Simulation summary

Q: What does the learned potential PET-MAD, at its own relaxed structure and not DFT's give for orthorhombic Ag2ZrS3 in Cmc2_1, #36?
A: The volume in a learned potential, at its own relaxed structure is 21.54 Å³ per atom, the formation energy in a learned potential, at its own relaxed structures is -0.950 eV per atom and the energy above rivals in a learned potential, at its own relaxed structures is 7 meV per atom.

Task: estimate the the learned potential PET-MAD, at its own relaxed structure and not DFT's result for hexagonal Mo2N in P6_3/mmc, #194.
Answer: volume in a learned potential, at its own relaxed structure 11.87 Å³ per atom, formation energy in a learned potential, at its own relaxed structures -0.398 eV per atom and energy above rivals in a learned potential, at its own relaxed structures -48 meV per atom
Experimentally, Mo2N (I41/amd) has a volume of 11.76 Å³/atom (diffraction). Experimentally, Mo2N (phase not stated) has a formation enthalpy of -19.5 kcal/mol (298.15 K, combustion calorimetry).